Computed values

Calculations on Ti$_{2}$NbMo$_{2}$ (I4/mmm) with PET-MAD, harmonic (on a structure that the potential relaxed and DFT didn't) yield a first phononic band gap edge ratio from a machine-learned interatomic potential (upper/lower, 1 when there is no gap) of 1, an E$_{ZP}$ (ML potential) of 33.8 meV/atom, a vibrational entropy at 298 K from a machine-learning potential of 153.0 J/(mol K) and a harmonic heat capacity at 298 K by a learned potential of 116.5 J/(mol K). With a learned potential, harmonic, at constant volume, on a structure that the potential relaxed and DFT didn't, we obtain for Pd2Si (P-62m) a harmonic heat capacity at 298 K by a learned potential of 68.7 J/(mol K). Calculations on TiCu2Al (Fm-3m) with DFT (PBEsol) yield a frequency of the lowest Γ-point optical mode (negative values denote imaginary frequencies) of 146.0 cm⁻¹, a linear CTE α$_{avg}$ (300 K) of 11.46 ppm/K, a Grüneisen γ(300 K) of 1.751, a heat capacity at room temperature under constant pressure of 94.56 J/(mol K) and an entropy at 298.15 K of 121.32 J/(mol K). With PBEsol, harmonic, we obtain for chalcopyrite zinc silicon arsenide (ZnSiAs2) (I$\bar{4}$2d) a ratio of top to bottom frequency of the first phononic bandgap calculated with PBEsol (set to 1 when there is no gap) of 1.48, a PBEsol zero-point energy of 39.2 meV/atom, a harmonic lattice entropy at 298 K from PBEsol phonons of 121.2 J/(mol K) and a constant-volume heat capacity at 298 K (PBEsol, harmonic approximation) of 90.0 J/(mol K). Experimentally, it has a standard entropy of 133.9 J/(mol K). With DFT (PBE), we obtain for B2 cobalt aluminide (CoAl) (Pm$\bar{3}$m) a linear CTE α$_{avg}$ (300 K) of 9.840 ppm/K, a Grüneisen γ(300 K) of 1.694, a heat capacity at room temperature under constant pressure of 44.46 J/(mol K) and an entropy at 298.15 K of 43.84 J/(mol K). Experimentally, CoAl (Pm-3m) has a standard entropy of 54.4 J/(mol K) (cubic, 298 K). Calculations on Li$_{3}$PdHF$_{2}$ (R3m) with a learned potential, harmonic, on a structure that the potential relaxed and DFT didn't yield a first phononic band gap edge ratio from a machine-learned interatomic potential (upper/lower, 1 when there is no gap) of 1.06, an E$_{ZP}$ (ML potential) of 70.2 meV/atom and a vibrational entropy at 298 K from a machine-learning potential of 137.2 J/(mol K). Calculations on Na (Im-3m) (started as bcc) with DFT (PBEsol) (remark: doubtful) yield a linear CTE α$_{avg}$ (300 K) of 55.67 ppm/K, a Grüneisen γ(300 K) of 1.225, a heat capacity at room temperature under constant pressure of 26.37 J/(mol K) and an entropy at 298.15 K of 48.44 J/(mol K). In the lab, Na (Im-3m) shows a linear thermal expansion coefficient of 71 10⁻⁶/K (253 to 373 K), a Grüneisen parameter of 1.25 (293 K, from expansion), a heat capacity of 28 J/(mol K) (273 to 373 K, mean over 0 to 100 C) and a standard entropy of 12.2 cal/(mol K) (298 K, heat capacity integration). Calculations on Han purple (BaCuSi2O6) (Cmcm) with PET-OMat, harmonic (on a structure that the potential relaxed and DFT didn't) yield a first phononic band gap edge ratio from a machine-learned interatomic potential (upper/lower, 1 when there is no gap) of 1.08, an E$_{ZP}$ (ML potential) of 77.6 meV/atom, a vibrational entropy at 298 K from a machine-learning potential of 207 J/(mol K) and a harmonic heat capacity at 298 K by a learned potential of 177 J/(mol K). Calculations on lithium (Li) (Fm$\bar{3}$m) with PET-OMAD-S (machine-learned potential) yield a linear CTE α$_{avg}$ (300 K) of 38.70 ppm/K, a Grüneisen γ(300 K) of 0.840, a heat capacity at room temperature under constant pressure of 23.26 J/(mol K) and an entropy at 298.15 K of 26.49 J/(mol K). In the lab, Li (Im-3m) shows a heat capacity of 24.7 J/(mol K). In the lab, Li (bcc, Im-3m) shows a linear thermal expansion coefficient of 46 10⁻⁶/K (300 K), a Grüneisen parameter of 0.9 and a standard entropy of 28 J/(mol K) (298 K). Calculations on indium(I) iodide (InI) (Cmcm) (pressurized to 1 GPa) with PET-OMAD-S (machine-learned potential) yield a frequency of the lowest Γ-point optical mode (negative values denote imaginary frequencies) of 31.56 cm⁻¹, a linear CTE α$_{avg}$ (300 K) of 34.01 ppm/K, a Grüneisen γ(300 K) of 2.047, a heat capacity at room temperature under constant pressure of 52.58 J/(mol K) and an entropy at 298.15 K of 113.54 J/(mol K). Experimentally, InI (Cmcm) at ambient pressure has a linear thermal expansion coefficient of 66 10⁻⁶/K (along c, 298 to 498 K, X-ray diffraction), a heat capacity of 52.7 J/(mol K) (single crystal, 300 K) and a standard entropy of 130 J/(mol K) (298 K). Calculations on PtAl (Pnma) with DFT (PBEsol) yield a frequency of the lowest Γ-point optical mode (negative values denote imaginary frequencies) of 70.80 cm⁻¹, a linear CTE α$_{avg}$ (300 K) of 8.844 ppm/K, a Grüneisen γ(300 K) of 1.569, a heat capacity at room temperature under constant pressure of 46.84 J/(mol K) and an entropy at 298.15 K of 64.02 J/(mol K). Calculations on ScNi (Pm$\bar{3}$m) (pressurized to 12 GPa) with DFT (PBEsol) yield a linear CTE α$_{avg}$ (300 K) of 7.695 ppm/K, a Grüneisen γ(300 K) of 1.360, a heat capacity at room temperature under constant pressure of 47.78 J/(mol K) and an entropy at 298.15 K of 63.18 J/(mol K).